Li4SrEuPb2 [R-3m] by r2SCAN → volume 23.2 Å³/atom
LaAgO2 [No. 166] by r2SCAN+rVV10 → bulk modulus 102 GPa
MoSeTe [No. 164], 2D sheet, 2 monolayers by HSE06@PBE → computed band gap 1.44 eV
cubic boron monoarsenide, external pressure of 3 GPa by mBJ → computed smallest direct gap 3.814 eV; vs experimental value: BAs (zinc blende, F-43m) at ambient pressure: smallest direct gap = 4.12 eV (300 K, spectroscopic ellipsometry)
CuAg3Br4 [Pm-3m] by r2SCAN+rVV10 (remark: doubtful: it includes the strain energy of another functional's geometry) → energy of formation -0.49 eV/atom
LiNi2Sn [Fm-3m], on the lattice of MgNi2Sn by SCAN → computed band gap 0.00 eV
CsBi(SO4)2 [P-3] by r2SCAN → density 4.24 g/cm³, energy above competing phases 31 meV/atom, cohesive energy 4.29 eV/atom
rock-salt potassium fluoride by PBEsol → computed band gap 6.19 eV; vs experimental value: band gap = 10.8 eV (rock salt, mostly low-temperature values)
tetragonal strontium molybdate(VI) by r2SCAN → net moment 0.00 μB/atom
BaAg2 [No. 74] by PBEsol with the coupling to phonons → Sommerfeld coefficient γ 2.79 mJ/(mol K²)
Hf2MoB6 [No. 166] by r2SCAN, from the optical spectrum → plasma energy of the free electrons 6.22 eV
InCu2Sn [P-6m2], on the lattice of AgCu2Sn by r2SCAN → density of states within about 0.2 eV of the Fermi level 0.334 states/eV per atom, mean Fermi velocity 11.18 10⁵ m/s